orthorhombic O<sub>3</sub>PtSr (space group Cmcm) by PBEsol (remark: doubtful) → direction-averaged optical dielectric constant 7.557, polarization-averaged long-wavelength refractive index 2.749
tetragonal YIrPtGe2 (space group P4/nmm) by r2SCAN (remark: elastically unstable) → stiffness matrix element C<sub>11</sub> 202 GPa, stiffness matrix element C<sub>12</sub> 110 GPa, stiffness matrix element C<sub>13</sub> 149 GPa, stiffness matrix element C<sub>33</sub> 229 GPa, stiffness matrix element C<sub>44</sub> 41.6 GPa, stiffness matrix element C<sub>66</sub> -10.1 GPa
cubic AgCr<sub>4</sub>CuSe<sub>8</sub> (space group F-43m) by r2SCAN with spin–orbit coupling → spin magnetization 0.43 T
alpha-quartz SiO2 (space group P3221), Ge on Si's site next to Sn on Si's site by r2SCAN (remark: the host may rearrange around Ge_Si–Sn_Si(-2); a lower state of Ge_Si–Sn_Si(-2) may be missing) → ε(2-/-) − E<sub>v</sub> 5.53 eV
tetragonal KNbO<sub>3</sub>, substitutional Cr on the Nb site, x_Cr = 16.7% by r2SCAN (remark: doubtful: the cells may differ in a second way, such as a distortion that only some of them made, so their differences needn't come from the stated change) → a-axis lattice constant 3.946 Å, lattice parameter c 4.126 Å, volume change per atom -0.979 %
L12 AlZr<sub>3</sub> by BEEF-vdW → bulk modulus 101 GPa
orthorhombic HfO<sub>3</sub>Sr (space group Pnma) by HSE06 → computed smallest direct band-gap energy E<sub>g</sub>,dir 5.86 eV, computed band gap with SOC 5.75 eV; vs lab value: HfO3Sr (Pnma): band gap = 6.1 eV (film, spectroscopic ellipsometry)
hexagonal NbTe<sub>2</sub> (space group P6<sub>3</sub>/mmc) by r2SCAN+rVV10 → G 22.7 GPa, Young modulus 54.5 GPa, Poisson's ratio 0.20, mass density 7.07 g/cm^3, hydrostatic bulk modulus 23.2 GPa, universal elastic anisotropy index 2.3; vs lab value: NbTe2 (C2/m): density = 7.6 g/cm³
orthorhombic MgPSbSi (space group I2<sub>1</sub>2<sub>1</sub>2<sub>1</sub>) by r2SCAN → bulk modulus 59 GPa
cubic IrRh<sub>3</sub> (space group Pm-3m) by HSE12s → mean density of states in a window of roughly ±0.2 eV centred on E<sub>F</sub> 0.765 states/eV per atom, avg. Fermi velocity v<sub>F</sub> 7.645 10⁵ m/s
monoclinic AgGa<sub>2</sub>In<sub>6</sub> (space group C2/m) by r2SCAN → average Bader volume of Ag 22.2 Å^3, average Bader volume of In 25.4 Å^3, average Bader volume of Ga 20.6 Å^3
wurtzite BeO (space group P6<sub>3</sub>mc), vacancy–B defect pair (V<sub>Be</sub>–B<sub>Be</sub>) by r2SCAN → ΔE relative to the closest pair (lowest found, q = -1, d = 3.8 Å) 0.52 eV
cubic CGa<sub>2</sub>NSc<sub>6</sub> (space group Fm-3m) by r2SCAN → volume 17.2 Å3/atom
rhombohedral Co<sub>3</sub>Mn<sub>10</sub>N<sub>13</sub> (space group R3m) by r2SCAN, harmonic → maximum phonon frequency (r2SCAN) 653 cm^-1, r2SCAN minimum phonon frequency ω<sub>min</sub> over cell-doubling modes (< 0 if imaginary) 17 cm^-1, upper-to-lower edge frequency ratio of the lowest phonon band gap (r2SCAN, 1 if no gap) 1, volumetric heat capacity at 298 K in the harmonic approximation (r2SCAN) 3.55 MJ/(m³·K)
ScZr3Ru4 (space group R-3m) by r2SCAN → interband contribution to ε<sub>2</sub> at 3 eV 20, interband contribution to ε<sub>2</sub> at 5 eV 13
monoclinic Se<sub>5</sub>SiY<sub>5</sub> (space group C2/m) by r2SCAN+rVV10 → stiffness matrix element C<sub>46</sub> 0.2 GPa